We ran r2SCAN on Y2Ag2Au (No. 139) and found that its density is 8.93 g/cm³, its energy above competing phases is 36 meV/atom, its cohesive energy is 4.02 eV/atom and its states at Fermi level is 0.54 per eV per atom.
When bismuth titanate (No. 146) is calculated with r2SCAN, the formation energy is -2.24 eV/atom.
When Li2FeO3 (No. 12) is calculated with r2SCAN+U, the magnetic moment is 0.00 μB/atom.
We ran PBEsol, harmonic on celestine (SrSO4) (Pnma) and found that its lowest optical phonon at Γ (negative if imaginary) by PBEsol is -35 cm⁻¹, its highest phonon at Γ without the LO shift by PBEsol is 1219 cm⁻¹, its lowest phonon among the waves that double the cell (negative if imaginary) by PBEsol is -17 cm⁻¹, its most imaginary phonon (negative, or 0 if there is none) by PBEsol is -35 cm⁻¹ and its top of the phonon spectrum by PBEsol is 1237 cm⁻¹. In the lab, it shows a highest zone-centre phonon of 1190 cm⁻¹ (295 K, Raman spectroscopy).
When NiGe2 (Cmce) is calculated with r2SCAN, the formation energy is -0.10 eV/atom.
When CsK2PdH3 (No. 123) is calculated with r2SCAN, the density is 3.29 g/cm³ and the cohesive energy is 2.22 eV/atom.
When Ta2MoRh (No. 225) is calculated with r2SCAN, the centre of the filled Rh d states is -3.90 eV.
When NbReSi (P-62m) is calculated with r2SCAN, the share of sunlight that a flat surface absorbs is 45 %, the transmittance of daylight through a film 200 nm thick is 0.0 %, the reflectance at 633 nm is 52 %, the plasmonic quality −ε1/ε2 at 633 nm is 0.00 and the contrast of the reflectance between polarisations at 633 nm is 9 points.
We ran VASP (PBEsol) on CuGaO2, doped with 10^20.6 cm⁻³ Mg, grown at 570 °C with anion share 0.5 and copper share 1 and found that its log10 of the holes per cm³ is 19.19 and its log10 of the compensating charge per cm³ is 13.22.
When a 4H-SiC crystal grown in hydrogen (10^−1 bar, 2000 °C, anion share 0.5) with Al incorporated at 10^20 cm⁻³ and then heat-treated at 1200 °C is calculated with HSE06 defect energies with charge correction (remark: hydrogen from H2 or its compound with the anion, whichever gives it the lower chemical potential), the acceptor level is 0.213 eV.
We ran r2SCAN on Pd2AgSn6 (Immm) and found that its shear modulus is 16 GPa and its Young's modulus is 45 GPa.
We ran r2SCAN+rVV10 on CaPdH2 (No. 123) and found that its density is 5.20 g/cm³, its energy above competing phases is 15 meV/atom, its cohesive energy is 3.45 eV/atom and its states at Fermi level is 0.25 per eV per atom.
We ran anisotropic Eliashberg theory in PBEsol on BaCuGe (No. 187) and found that its superconducting temperature by anisotropic Eliashberg theory is 1.9 K.
When LiEu2RhN2 (Pmmm) is calculated with r2SCAN, the largest atomic moment is 6.53 μB, the magnetisation is 1.54 T, the size of the spin polarisation at Fermi level is 81 % and the lead of parallel spins over the best other order is 8 meV per magnetic atom.
We ran r2SCAN on fluorite-type AuGa2 (at 2.5 GPa) (remark: without LO-TO splitting) and found that its highest zone-center phonon is 158 cm-1.
When CuNiF5 (No. 5) (element: Cu) is calculated with r2SCAN+U+V (U and V by linear response), the largest moment of an atom by r2SCAN+U+V is 1.73 μB.
We ran PBEsol on LiRhO2 (No. 166) (on the lattice of LiCoO2) and found that its lowest optical phonon at the zone centre (negative if imaginary) is 341.6 cm⁻¹, its mean electronic relative permittivity is 7.335 and its long-wavelength refractive index (mean over directions) is 2.708.
We ran r2SCAN on V3Ni (No. 223) (no spin) and found that its density is 7.05 g/cm³, its cohesive energy is 4.83 eV/atom and its states at Fermi level is 1.245 per eV per atom.
We ran r2SCAN on double perovskite Ba2ScNbO6 and found that its magnetic moment is 0.00 μB/atom.
We ran phonons at Γ and the response to a field (r2SCAN) on β-tellurium dioxide (No. 61) (temperature: 300, bands: hse06, carriers: holes, doping: 19) and found that its static permittivity, as AMSET was given it is 14.8 and its polar phonon's effective energy is 50 meV.
We ran r2SCAN+rVV10 on HgIn2TaSe2 (No. 187) and found that its density is 8.80 g/cm³, its energy above competing phases is 21 meV/atom, its cohesive energy is 3.78 eV/atom and its states at Fermi level is 0.32 per eV per atom.
When BaFeO4 (I41/a) is calculated with r2SCAN, the largest atomic moment is 1.28 μB, the magnetisation is 0.00 T and the lead of parallel spins over the best other order is -7 meV per magnetic atom.
When Sn2AsI2 (P-3m1) is calculated with r2SCAN+rVV10, the volume is 32.2 Å³/atom.
When ScAu4 (No. 87) is calculated with PET-OMAD-S (machine-learned potential) (remark: without LO-TO splitting), the highest zone-center phonon is 218 cm-1.